First-principles data

According to DFT (r2SCAN), Sr5In5Sn in P-6m2 has an electronic density of states at the Fermi level N(EF) of 0.44 per eV per atom.

At the HSE06 + spin-orbit coupling level, In0.5625Al0.4375As/GaAs0.25P0.0625Sb0.6875 (substrate: InP(001)) shows an Ec(GaAs0.25P0.0625Sb0.6875) - Ec(In0.5625Al0.4375As) of 0.159 eV, an Ev(In0.5625Al0.4375As) - Ev(GaAs0.25P0.0625Sb0.6875) of -0.779 eV, a calculated bandgap of In0.5625Al0.4375As of 1.293 eV and a calculated bandgap of GaAs0.25P0.0625Sb0.6875 of 0.673 eV.

According to DFT (r2SCAN), Ca2MgSn9 in P4/mmm has a (ρλ)_max (worst transport axis) of 19.1 ×10⁻¹⁶ Ω m².

According to DFT (r2SCAN), Hf6AuGa in Pm-3 has a reflectance at 450 nm of 59 %, a reflectance at 550 nm of 67 %, a reflectance at 633 nm of 68 % and a reflectance at 650 nm of 68 %.

According to DFT (r2SCAN), lead metaantimonate (PbSb2O6) in P-31m has a cell volume per atom of 15 Å^3/atom. When it is measured, the volume is 14.54 Å³/atom (diffraction).

According to r2SCAN+U, Ca4MnF10 in R-3m has an EFG tensor eigenvalue Vzz for Mn of -1.38 ×10²¹ V/m², a (Vxx − Vyy)/Vzz at the Mn site of 0.00, an absolute value of the nuclear quadrupole coupling constant of manganese of 11.0 MHz and a highest nuclear quadrupole resonance frequency of manganese of 3.30 MHz.

According to DFT (r2SCAN), Hf4AlC2Sb in P-6m2 has a color coordinate L* of 77, a color coordinate a* of 0.00, a colour coordinate b* of 9 and a C*ab of 9.

According to r2SCAN+U, ZnCoGeO4 in Cmcm has an effective electron mass in the c direction of 0.27 m₀, a me* along b of 0.32 m₀ and an electron effective mass along a of 0.35 m₀.

At the hybrid DFT (HSE06) level, Cr3H9S2O15 in P1 shows a calculated band gap of 4.8 eV.

According to HSE06+D3(BJ), In2Ga2Te3S3 in Cm has a median optical transition energy E_med of 5.011 eV.

At the r2SCAN+rVV10 with HSE06 band edges level, Xe(100) on top of Ba2NF(10-14) shows an Ev(Xe) - Ev(Ba2NF) of -5.35 eV and an Ec(Xe) - Ec(Ba2NF) of -0.217 eV.

According to PET-OMat-S (machine-learned potential), CuAl2-type Zr2Ni (+2.25% uniaxial strain along [110]) (remark: without LO-TO splitting) has a highest phonon wavenumber at q = 0 (without LO–TO splitting) of 206 cm⁻¹.

According to DFT (r2SCAN), La2MgO4 in I4/mmm has a high-frequency relative permittivity of 4.52, a vibrational part of the static dielectric constant of 41.0, an index of refraction of 2.13, a double refraction of 0.114, a below-gap reflectance of 0.130 and an electronic polarizability of 12.2 Å³ per formula unit.

According to r2SCAN+rVV10, C6H18FeHgN4Sb2Se5 in P-1 has a layer exfoliation energy of 19.4 meV/Å², an exfoliation energy of 21 meV per atom and a monolayer ionization energy of 3.36 eV.

At the r2SCANh level, pyrite-type nickel disulphide in Pa-3 shows a spin moment per Ni atom of 1.46 μB. In the lab, it shows an ordered moment of 1.17 μB (for Ni).

At the DFT (PBEsol) level, LuO2 in P-1 shows a lowest optical phonon frequency at Γ (imaginary shown as negative) of 56.78 cm⁻¹.